First-principles data

With HSE06, we obtain for monoclinic Rb₂TeBr₄I₂ [C2/m] a calculated direct band gap of 2.613 eV.
Calculations on In2GaAlN4 [R3m] with HSE06 yield a calculated direct band gap of 1.631 eV.
Calculations on β-Mg₂Si (+1.6% strain applied along the [111] axis) with HSE06@PBE yield a calculated direct band gap of 2.409 eV. Measurements on unstrained Mg2Si (Fm-3m) find a smallest direct gap of 2.17 eV (roughly, at 77 K, by reflectivity).
With HSE12+SOC, we obtain for BiCoO3 [Pnma] a calculated direct band gap of 2.357 eV.